LiH5C2O2 (Pbca, Z = 8, 295 K, diffraction) | measured | volume of the conventional unit cell 648.3 Å³, or 8.10 Å³ per atom
PH7C3O5 (P21/c, Z = 4, 296 K, diffraction) | measured | volume of the conventional unit cell 612.1 Å³, or 9.56 Å³ per atom
Na2Te (CaF2 type, Fm-3m, Z = 4) | measured | volume of the conventional unit cell 393.8 Å³, or 32.82 Å³ per atom
Ba2RuO4 (I4/mmm, Z = 2, powder, X-ray diffraction) | measured | volume of the conventional unit cell 213.8 Å³, or 15.27 Å³ per atom
Ca2ZnSi2O7 (hardystonite, P-421m, Z = 2) | measured | volume of the conventional unit cell 306.8 Å³, or 12.78 Å³ per atom
K6Si2O7 (P21/c, 30 atoms per cell, diffraction) | measured | volume of the conventional unit cell 511.5 Å³, or 17.05 Å³ per atom
C5H4O (P-1, Z = 4, 298 K, diffraction) | measured | volume of the conventional unit cell 409.9 Å³, or 10.25 Å³ per atom
MnCu2SiS4 (Pmn21, Z = 2, single crystal, 293 K, single-crystal X-ray diffraction) | measured | volume of the conventional unit cell 301.1 Å³, or 18.82 Å³ per atom
Na2Tl2B10O17 (C2/c, 124 atoms per cell, diffraction) | measured | volume of the conventional unit cell 1474 Å³, or 11.89 Å³ per atom
Ho6Mn23 (Fm-3m, Z = 4, diffraction) | measured | volume of the conventional unit cell 1879 Å³, or 16.20 Å³ per atom
Ca5(AsO4)3F (svabite, P63/m, 42 atoms per cell) | measured | volume of the conventional unit cell 569.7 Å³, or 13.56 Å³ per atom
RuO2 (P42/mnm, 6 atoms per cell, 295 K, powder X-ray diffraction) | measured | volume of the conventional unit cell 62.67 Å³, or 10.44 Å³ per atom
C13H4F5N (P-1, 46 atoms per cell, 296 K, diffraction) | measured | volume of the conventional unit cell 515.2 Å³, or 11.20 Å³ per atom
Ca(OH)2 (trigonal portlandite, P-3m1, Z = 1, powder XRD) | measured | volume of the conventional unit cell 54.99 Å³, or 11.00 Å³ per atom
NaF (Fm-3m, 8 atoms per cell, 300 K, synchrotron powder XRD) | measured | volume of the conventional unit cell 99.52 Å³, or 12.44 Å³ per atom
BaCO3 (Pnma, 20 atoms per cell, diffraction) | measured | volume of the conventional unit cell 303.9 Å³, or 15.19 Å³ per atom